| crystal | symmetry | case | method | remark | result | experiment |
|---|---|---|---|---|---|---|
| lanthanum nickel manganese oxide | Fm-3m | - | DFT (r2SCAN) | - | Weiss constant θ 507 K; magnon bandwidth 323 meV | La2NiMnO6 (double perovskite): Curie-Weiss temperature 274 K (ceramic, Curie-Weiss fit) |
| Rb$_2$AgCuF$_8$ | Immm | - | DFT (r2SCAN) | - | calculated direct band gap 1.95 eV | - |
| NiPd(NH$_3$)$_4$(C$_2$O$_4$)$_2$·4H$_2$O | I222 | - | r²SCAN+U+rVV10 | - | Weiss constant θ -1.5 K | - |
| wurtz-stannite Ag$_2$CdSiS$_4$ | - | +1.6% (010) biaxial strain, out-of-plane dimension fixed | DFT-PBEsol | - | lowest zone-centre optic mode frequency (negative when imaginary) 35.81 cm^-1 | - |
| CaPd$_2$Au$_3$ | P6/mmm | - | DFT (r2SCAN) | - | shear modulus of elasticity 45.3 GPa; Young's modulus of elasticity 121 GPa; transverse contraction ratio 0.33; density 12 g/cc; K 121 GPa; A$_U$ 0.18 | - |
| Sc$_3$Hf$_2$Sn$_3$ | Pnma | - | DFT (r2SCAN) | - | volume 23.1 Å³/atom | - |
| Cu$_6$AuSi$_2$ | C2/m | - | DFT (r2SCAN) | - | calculated E$_g$ (with SOC) 0.00 eV | - |
| TlBr(100)/CaCd$_2$Sb$_2$(0001) stack | - | - | r²SCAN+rVV10 | - | interface separation energy 0.378 J/m2; d$_{min}$ (film–substrate) 2.80 Å; dipole-induced potential shift at the interface -0.655 eV | - |
| CuAg2In2 | C2/c | - | DFT (r2SCAN) | - | per-atom electron population of the occupied In(5p) states 2.3; occupied In 5p band centre relative to E$_F$ -3.56 eV | - |
| LiYBr$_4$ | P2/m | uniaxial strain ∥ [010]: +2%, transverse dimensions constant | r²SCAN+D3(BJ) | - | calculated bandgap 3.49 eV | - |
| FeIn2SbO7 | Imma | - | r²SCAN+U | - | electron m* (∥ a) 0.26 m_e; electron effective mass along [010] 0.27 m_e; conduction-band effective mass along c 0.27 m_e | - |
| Rb$_3$YF$_6$ | I4/mmm | - | r²SCAN0 | without LO-TO splitting | highest phonon wavenumber at q = 0 (without LO–TO splitting) 502 cm^-1 | - |
| Pr(HF)(BF$_4$)$_2$F | P2$_1$/m | - | DFT (r2SCAN) | - | average Pr Bader charge 2.52 e; average B Bader charge 2.53 e; average H Bader charge 0.77 e; average F Bader charge -0.83 e | - |
| Cs$_3$Pb$_2$NpS$_6$ | C2/m | - | r²SCAN+rVV10 | - | average Cs Bader charge 0.79 e; average Pb Bader charge 1.07 e; average Np Bader charge 2.05 e; average S Bader charge -1.09 e | - |
| NbIr$_3$(110)/Pd$_3$S(110) stack | - | - | r²SCAN+rVV10 | - | interface separation energy 4.36 J/m2; d$_{min}$ (film–substrate) 2.37 Å; contact potential difference V$_{CPD}$ -1.27 eV | - |
| titanium(IV) oxide | Pnma | - | DFT (r2SCAN) | - | heat of formation -3.24 eV/atom | TiO2 (P42/mnm): formation enthalpy -943.9 kJ/mol, or -3.261 eV/atom (298 K, CODATA review of thermochemical data) |
| RuSi$_4$P$_4$ | P1 | - | DFT (r2SCAN) | - | Kurtz–Perry effective second-harmonic generation coefficient d$_{KP}$ 16.5 pm/V; max. d$_{SHG}$ (all polarizations parallel) 30.8 pm/V; nonlinear optical Miller delta δ$_M$ 0.009 pm/V | - |
| Rb$_3$EuF$_7$ | Cm | - | DFT (r2SCAN) | - | electron density-of-states effective mass 13 m_e; conduction-band effective DOS at 300 K 1.2e+21 per cm³; energy of the next same-spin conduction band above the lowest conduction band 0.22 eV; energy distance to the bottom of the conduction band of opposite spin 3.79 eV; hole effective mass m$_p$* 22 m_e; valence band DOS mass 11 m_e | - |
| ordered Sr$_{0.5}$Ca$_{0.5}$Se | P4/nmm | Se$_{i}$ center | r²SCAN+rVV10 with HSE06 band edges | - | no. of unpaired e⁻ (charge +1) 1; no. of unpaired e⁻ (charge 0) 0.00 | - |
| RbV$_3$O$_6$(SeO$_3$)$_2$ | P6$_3$ | - | DFT (r2SCAN) | - | Rb-site V$_{zz}$ 0.105 ×10²¹ V/m²; EFG asymmetry parameter η at the Rb site 0.00; size of the Rb NMR quadrupolar coupling C$_Q$ 0.338 MHz; highest nuclear quadrupole resonance frequency of rubidium 0.169 MHz; V-site V$_{zz}$ -6.25 ×10²¹ V/m²; EFG asymmetry parameter η at the V site 0.65 | - |
| Pt$_2$VGe | Pmma | - | DFT (r2SCAN) | - | Neel temperature 438 K; T$_{MF}$ 709 K; Weiss constant θ -799 K; magnon bandwidth 254 meV; lowest magnon propagation speed 77 km s⁻¹ | - |
| glassy In$_{0.1}$Ge$_{0.23}$As$_{0.35}$Se$_{0.32}$ | - | - | r²SCAN+rVV10 | a learned potential made the glass; its conductivities tend to be high | minimum thermal conductivity at 300 K (Cahill-Pohl model) 0.36 W m-1 K-1; Cahill–Pohl κ$_{min}$ in the high-temperature limit 0.37 W m-1 K-1; compressional wave velocity 2.86 km s⁻¹; transverse sound speed c$_T$ 1.54 km s⁻¹ | - |
| In$_2$IrO$_6$ (1 0 0) | P4$_2$/mnm | outermost layer O, subsurface 2 O | DFT (r2SCAN) | - | surface energy γ 1.22 J/m2 | - |
| Ba$_3$TlBr | P2$_1$/m | - | r²SCAN+rVV10 | - | per-axis rms displacement of Ba atoms from equilibrium at 298 K 0.155 Å; per-axis rms displacement of Tl atoms from equilibrium at 298 K 0.156 Å; per-axis rms displacement of Br atoms from equilibrium at 298 K 0.153 Å | - |